DFT results

Pb2SnS3 in #71, Imm2 starting structure | SevenNet-0 (machine-learned potential) | formation energy per atom: -0.49 eV per atom
pyrochlore La2Zr2O7 | optB88-vdW | formation energy per atom: -3.81 eV per atom [experiment: formation enthalpy = -4102 kJ/mol (powder, 298 K, high-temperature oxide melt drop solution calorimetry)]
RhIrPt6 in #123 | r2SCAN | formation energy per atom: 0.04 eV per atom
PbV2O6 in #162 | SOGGA | formation energy per atom: -2.08 eV per atom [experiment: PbV2O6 (Pnma): formation enthalpy = -1842 kJ/mol, or -2.121 eV/atom (room-temperature solution calorimetry)]
Al6SbAs5 in #8 | optB86b-vdW (remark: doubtful: it includes the strain energy of another functional's geometry) | formation energy per atom: -0.18 eV per atom
NiRhZn2 in #123 | r2SCAN | formation energy per atom: -0.37 eV per atom
CH5NaO6P2 in #14 | r2SCAN+rVV10 | formation energy per atom: -1.52 eV per atom
Tl3CeTe3 in P21/m | r2SCAN+rVV10 | formation energy per atom: -0.81 eV per atom
Zr2VTa in #166 | SevenNet-l3i5 (machine-learned potential) (remark: not the ground state) | formation energy per atom: 0.27 eV per atom
BaMg4In2 in #166 | r2SCAN | formation energy per atom: -0.28 eV per atom
La2Mg2Ru in #15 | r2SCAN | formation energy per atom: -0.17 eV per atom
C14H11Br2N3O2 in #2 | r2SCAN+rVV10 | formation energy per atom: -0.02 eV per atom
CePdGa in #62 | r2SCAN | formation energy per atom: -0.86 eV per atom
NaMn3O8 in C2/m | r2SCAN+U | formation energy per atom: -1.41 eV per atom
CsMnIrH6 in #156 | r2SCAN | formation energy per atom: -0.26 eV per atom
GaAl2PSb2 in #8 | PET-OMAD-S+D3(BJ) (machine-learned potential) | formation energy per atom: -0.16 eV per atom
In2GaBSb4 in #25 | r2SCAN | formation energy per atom: 0.05 eV per atom
Mo2Ru5 in #166 | optB88-vdW (remark: doubtful: it includes the strain energy of another functional's geometry) | formation energy per atom: 0.15 eV per atom
Ti6RuSb2 in #189 | r2SCAN | formation energy per atom: -0.47 eV per atom
CaCrF4 in I4/mcm | r2SCAN+U | formation energy per atom: -3.50 eV per atom
NaNdBr4 in #13 | r2SCAN+rVV10 | formation energy per atom: -2.00 eV per atom
Pd5GaSi in #123 | r2SCAN | formation energy per atom: -0.59 eV per atom
BaSr3Zn4In4 in #6 | PET-OMAD-S (machine-learned potential) | formation energy per atom: -0.37 eV per atom
Tb4RhCd in #216 | r2SCAN | formation energy per atom: -0.54 eV per atom
LiCu2S2 in #164 | r2SCAN | formation energy per atom: -0.64 eV per atom
LaCrUO6 in #163 | r2SCAN+U | formation energy per atom: -3.18 eV per atom
EuZnSi in #194 | PBEsol | formation energy per atom: -0.57 eV per atom
Sr2Cu6ZnAl in C2/m | r2SCAN | formation energy per atom: -0.10 eV per atom
Ni2Zn in #12 | r2SCAN | formation energy per atom: -0.14 eV per atom
LaNiGa3 in #107 | PBEsol | formation energy per atom: -0.65 eV per atom
In6PAs5 in C222 | PBEsol | formation energy per atom: -0.21 eV per atom
Mn4C3O in #65 | r2SCAN | formation energy per atom: -0.35 eV per atom